DFT results

[DFT-r2SCAN] Nb5Mo4Ir (No. 123): calculated band gap with spin-orbit coupling = 0.00 eV
[DFT-HSE06] AgGaxIn1−xO2 (x = 0.5) (No. 166), randomly mixed alloy: calculated band gap with spin-orbit coupling = 1.75 eV, least direct gap at the points calculated = 2.87 eV, calculated gap bowing = 0.27 eV
[DFT-HSE06] Cu2CdSiS4 (No. 7): calculated band gap with spin-orbit coupling = 2.50 eV [measured: Cu2CdSiS4 (Pmn21): optical gap 2.52 eV (at an unstated temperature, by diffuse reflectance spectroscopy)]
[DFT-HSE06] GaRhO3 (No. 167), randomly mixed alloy: calculated band gap with spin-orbit coupling = 3.14 eV
[r2SCAN+rVV10] La5Ga4SnSb10 (No. 1): calculated band gap with spin-orbit coupling = 0.00 eV
[DFT-HSE06] Be0.875Zn0.125SiN2 (Pna21), random alloy: calculated band gap with spin-orbit coupling = 6.39 eV
[DFT-r2SCAN] CuNi3Sn2S8 (No. 44): calculated band gap with spin-orbit coupling = 0.00 eV
[DFT-HSE06] LaInxSc1−xO3 (x = 0.875) (No. 62), randomly mixed alloy: calculated band gap with spin-orbit coupling = 4.65 eV
[DFT-r2SCAN] Zr3WFe8 (No. 160): calculated band gap with spin-orbit coupling = 0.00 eV
[DFT-HSE06] Sc2Te0.75Se2.25 (Fddd), random alloy: calculated band gap with spin-orbit coupling = 0.87 eV, calculated least direct gap = 1.08 eV, calculated gap bowing = 0.64 eV, bowing with spin-orbit coupling = 0.72 eV
[DFT-HSE06] iridium oxide (No. 136): calculated band gap with spin-orbit coupling = 0.00 eV [measured: band gap 0 eV (rutile, metallic, no gap)]
[DFT-r2SCAN] Hf2Ru5B2As (No. 127): calculated band gap with spin-orbit coupling = 0.00 eV
[DFT-HSE06] Au5Sb (No. 65): calculated band gap with spin-orbit coupling = 0.00 eV
[DFT-r2SCAN] Sc6PTe3Se2 (C2/m): calculated band gap with spin-orbit coupling = 0.00 eV